First-principles data

* calcium palladium phosphide CaPd2P2 (space group I4/mmm): PBEsol softest optical mode frequency at q = 0 (negative if unstable) 80.07 cm-1, directionally averaged linear coefficient of thermal expansion (CTE) at 300 K 13.84 ppm/K, overall Grueneisen parameter (T = 300 K) 2.215, isobaric heat capacity at 300 K 119.40 J/(mol K), absolute entropy at 298.15 K 162.05 J/(mol K)
* hexagonal close-packed magnesium (Mg): PET-OMAD-S (machine-learned potential) softest optical mode frequency at q = 0 (negative if unstable) 127.1 cm-1, directionally averaged linear coefficient of thermal expansion (CTE) at 300 K 27.08 ppm/K, CTE perpendicular to c at 300 K 27.73 ppm/K, linear thermal expansion coefficient parallel to the c axis at 300 K 25.78 ppm/K, overall Grueneisen parameter (T = 300 K) 1.657, isobaric heat capacity at 300 K 24.44 J/(mol K); vs measured: linear thermal expansion coefficient 25.7 10⁻⁶/K (hcp, 294 K), linear thermal expansion coefficient 26.1 10⁻⁶/K (hcp, single crystal, in the basal plane, 293 to 373 K, direct dilatometry), linear thermal expansion coefficient 26 10⁻⁶/K (along c, 293 K), Grüneisen parameter 1.5, heat capacity 24.9 J/(mol K) (hcp, 293 K)
* β-Y2Si2O7 (space group C2/m): PET-OMAD-S (machine-learned potential) softest optical mode frequency at q = 0 (negative if unstable) 111.0 cm-1, directionally averaged linear coefficient of thermal expansion (CTE) at 300 K 1.452 ppm/K, overall Grueneisen parameter (T = 300 K) 0.267, isobaric heat capacity at 300 K 191.6 J/(mol K), absolute entropy at 298.15 K 188.0 J/(mol K); vs measured: linear thermal expansion coefficient 4 10⁻⁶/K (powder, 293.15 to 1473.15 K, high-temperature X-ray diffraction)
* titanium aluminum nitride TiAlN2 (space group I-42d): PBEsol softest optical mode frequency at q = 0 (negative if unstable) 126.2 cm-1, directionally averaged linear coefficient of thermal expansion (CTE) at 300 K 3.667 ppm/K, overall Grueneisen parameter (T = 300 K) 0.829, isobaric heat capacity at 300 K 72.44 J/(mol K), absolute entropy at 298.15 K 59.92 J/(mol K)
* In2PAs (space group P-4m2): PBEsol softest optical mode frequency at q = 0 (negative if unstable) 47.82 cm-1, directionally averaged linear coefficient of thermal expansion (CTE) at 300 K 4.862 ppm/K, overall Grueneisen parameter (T = 300 K) 0.617, isobaric heat capacity at 300 K 93.16 J/(mol K), absolute entropy at 298.15 K 142.80 J/(mol K)
* Cr3Si-type Ti3Pt: PBEsol softest optical mode frequency at q = 0 (negative if unstable) 117.8 cm-1, directionally averaged linear coefficient of thermal expansion (CTE) at 300 K 9.144 ppm/K, overall Grueneisen parameter (T = 300 K) 1.823, isobaric heat capacity at 300 K 97.84 J/(mol K), absolute entropy at 298.15 K 127.20 J/(mol K)
* LiMgPdSn intermetallic (space group F-43m): PBEsol softest optical mode frequency at q = 0 (negative if unstable) 129.7 cm-1, directionally averaged linear coefficient of thermal expansion (CTE) at 300 K 17.31 ppm/K, overall Grueneisen parameter (T = 300 K) 1.881, isobaric heat capacity at 300 K 94.80 J/(mol K), absolute entropy at 298.15 K 128.60 J/(mol K)
* C15 SrIr2: PBEsol softest optical mode frequency at q = 0 (negative if unstable) 26.99 cm-1, directionally averaged linear coefficient of thermal expansion (CTE) at 300 K 12.90 ppm/K, overall Grueneisen parameter (T = 300 K) 2.925, isobaric heat capacity at 300 K 77.43 J/(mol K), absolute entropy at 298.15 K 130.59 J/(mol K)
* chalcopyrite CdSiAs2 (space group I-42d): PET-OMAD-S (machine-learned potential) softest optical mode frequency at q = 0 (negative if unstable) 43.84 cm-1, directionally averaged linear coefficient of thermal expansion (CTE) at 300 K 6.533 ppm/K, overall Grueneisen parameter (T = 300 K) 0.799, isobaric heat capacity at 300 K 91.56 J/(mol K), absolute entropy at 298.15 K 135.76 J/(mol K); vs measured: standard entropy 150.8 J/(mol K)
* hexagonal tantalum diboride (TaB2): PBEsol softest optical mode frequency at q = 0 (negative if unstable) 418.6 cm-1, directionally averaged linear coefficient of thermal expansion (CTE) at 300 K 5.981 ppm/K, CTE perpendicular to c at 300 K 2.963 ppm/K, linear thermal expansion coefficient parallel to the c axis at 300 K 12.02 ppm/K, overall Grueneisen parameter (T = 300 K) 1.873, isobaric heat capacity at 300 K 50.49 J/(mol K); vs measured: linear thermal expansion coefficient 8.5 10⁻⁶/K, linear thermal expansion coefficient 5.85 10⁻⁶/K (polycrystal, in the basal plane, 298 to 1023 K, high-temperature X-ray diffraction), linear thermal expansion coefficient 7.14 10⁻⁶/K (polycrystal, along c, 298 to 1023 K, high-temperature X-ray diffraction), heat capacity 48.12 J/(mol K) (AlB2 type)
* L12 Pd3Lu: PET-OMAD-S (machine-learned potential) softest optical mode frequency at q = 0 (negative if unstable) 119.4 cm-1, directionally averaged linear coefficient of thermal expansion (CTE) at 300 K 8.594 ppm/K, overall Grueneisen parameter (T = 300 K) 1.594, isobaric heat capacity at 300 K 98.32 J/(mol K), absolute entropy at 298.15 K 164.16 J/(mol K)
* AlB2-type scandium diboride (ScB2): PBEsol softest optical mode frequency at q = 0 (negative if unstable) 427.5 cm-1, directionally averaged linear coefficient of thermal expansion (CTE) at 300 K 5.655 ppm/K, CTE perpendicular to c at 300 K 4.321 ppm/K, linear thermal expansion coefficient parallel to the c axis at 300 K 8.325 ppm/K, overall Grueneisen parameter (T = 300 K) 1.240, isobaric heat capacity at 300 K 48.87 J/(mol K); vs measured: linear thermal expansion coefficient 7.1 10⁻⁶/K (293 to 873 K, average over directions), linear thermal expansion coefficient 7.6 10⁻⁶/K (AlB2 type, along c, 293 to 873 K, X-ray diffraction)
* full-Heusler HfNi2Sn: PBEsol softest optical mode frequency at q = 0 (negative if unstable) 118.0 cm-1, directionally averaged linear coefficient of thermal expansion (CTE) at 300 K 12.83 ppm/K, overall Grueneisen parameter (T = 300 K) 2.430, isobaric heat capacity at 300 K 100.36 J/(mol K), absolute entropy at 298.15 K 156.96 J/(mol K)
* antifluorite Mg2Ge (space group Fm-3m): PBEsol softest optical mode frequency at q = 0 (negative if unstable) 215.7 cm-1, directionally averaged linear coefficient of thermal expansion (CTE) at 300 K 15.49 ppm/K, overall Grueneisen parameter (T = 300 K) 1.369, isobaric heat capacity at 300 K 70.71 J/(mol K), absolute entropy at 298.15 K 89.10 J/(mol K); vs measured: linear thermal expansion coefficient 15 10⁻⁶/K (300 K), Grüneisen parameter 1.38 (high-temperature value, thermal expansion), heat capacity 16.62 cal/(mol K) (298 K), standard entropy 20.67 cal/(mol K) (298 K)
* scheelite-type SrMoO4 (space group I41/a): PBEsol softest optical mode frequency at q = 0 (negative if unstable) 90.13 cm-1, directionally averaged linear coefficient of thermal expansion (CTE) at 300 K 12.54 ppm/K, overall Grueneisen parameter (T = 300 K) 1.218, isobaric heat capacity at 300 K 116.70 J/(mol K), absolute entropy at 298.15 K 136.08 J/(mol K); vs measured: linear thermal expansion coefficient 11.5 10⁻⁶/K (powder, 298 to 1273 K, high-temperature X-ray diffraction), Grüneisen parameter 1.034 (Hill average from single-crystal elastic constants, ultrasonic pulse), heat capacity 116.2 J/(mol K) (300 K), standard entropy 128.9 J/(mol K) (tetragonal, 298 K)
* HfAu2Zn intermetallic (space group Fm-3m): PBEsol softest optical mode frequency at q = 0 (negative if unstable) 86.77 cm-1, directionally averaged linear coefficient of thermal expansion (CTE) at 300 K 11.59 ppm/K, overall Grueneisen parameter (T = 300 K) 2.307, isobaric heat capacity at 300 K 101.16 J/(mol K), absolute entropy at 298.15 K 191.80 J/(mol K)